crystal, symmetry, case, theory, remark, result, expt.
V3CrFe2, Cmmm, -, r2SCAN, -, average Bader charge of V 0.68 e; average Bader charge of Cr -0.36 e; average Bader charge of Fe -0.85 e, -
BaFe2Cl8, C2/c, -, r2SCAN+U+rVV10, -, ΔE_hull 37 meV atom⁻¹; calculated density 2.68 g/cm^3, -
Ca2AuGa3Al4, P-4m2, -, r2SCAN, -, occupation n_5d per Au atom 9.6; occupied Au 5d band centre relative to EF -5.55 eV; occupation n_4s per Ga atom 1.1; occupied Ga 4s band centre relative to EF -7.05 eV; occupation n_4p per Ga atom 2.7; occupied Ga 4p band centre relative to EF -3.21 eV, -
Fe12Y2As7, #174, -, r2SCAN, -, occupation n_4p per As atom 4.1; occupied As 4p band centre relative to EF -4.77 eV, -
SnLaCa2N, #123, -, r2SCAN, -, interband contribution to ε2 at 3 eV 12; interband contribution to ε2 at 5 eV 6.8, -
AlSb, -, "selenium replacing aluminum, 1/27 substitution", PBEsol, -, theoretical max. energy gap near EF 0.464 eV; theoretical HOMO-LUMO gap 0.000 eV, undoped AlSb (F-43m): band gap = 1.6 eV
Ga3AlO6, R-3, -, r2SCAN, -, Pugh ratio (K/G) 2.10; P-wave velocity VP 8.16 km/s; shear-wave speed cs 4.41 km/s; vm 4.92 km/s; Debye temperature θD 695 K; minimum lattice thermal conductivity κ_min 2.1 W/mK, -
Hf3NiPd3As4, Pm, -, r2SCAN, -, rms vibrational amplitude of Pd in the a direction at 298 K 0.088 Å; rms displacement u_rms of Pd along [010] at T = 298 K 0.085 Å; rms displacement of Pd along c at 298 K 0.079 Å; rms vibrational amplitude of As in the a direction at 298 K 0.075 Å; rms displacement u_rms of As along [010] at T = 298 K 0.073 Å; rms displacement of As along c at 298 K 0.075 Å, -
InAlN2, Pmc21, "(100) surface, ending in InN over AlN, from the bulk band edges", r2SCAN, -, surface ionisation energy 5.1 eV, -
Sn3AlIr4Y2, #115, -, r2SCAN, -, electric field gradient (EFG) Vzz at yttrium nuclei 3.15 ×10²¹ V/m²; η of the EFG at Y 0.27; electric field gradient (EFG) Vzz at aluminum nuclei -0.79 ×10²¹ V/m²; η of the EFG at Al 0.00; unsigned quadrupole coupling constant (QCC) of Al 2.79 MHz; highest nuclear quadrupole resonance frequency of aluminum 0.836 MHz, -
(110) PdLaSi surface, #109, d_slab = 12.0 Å, vdW-DF2, doubtful: it includes the strain energy of another functional's geometry, surface energy per unit area 1.0 J m-2, -
AgNa5P2, #194, -, r2SCAN, -, ΔE_hull 19 meV atom⁻¹; cohesive energy per atom 2.31 eV per atom; calculated density 2.52 g/cm^3, -
delafossite CuScO2, #166, "platinum replacing copper, 1/7 substitution", HSE06, doubtful: it includes the strain energy of another functional's geometry, energy of substitution 1.8 eV, -
Sb2Te2S, #166, -, r2SCAN+rVV10, -, ΔE_hull 2 meV atom⁻¹; cohesive energy per atom 2.92 eV per atom; calculated density 5.88 g/cm^3; ΔHf (incl. SOC) -0.180 eV per atom, -
HfSeS, #156, -, r2SCAN+rVV10 shifted to the HSE06 gap, -, ordinary index no at 589 nm (E ⊥ c) 3.72; RI at 589 nm (along c) 2.92, -
CaGa2Se4, Fddd, interstitial Ga, HSE06, -, charge-state transition level (3+/+) referenced to the VBM 0.42 eV; charge-state transition level (3+/+) under the CBM 2.61 eV, -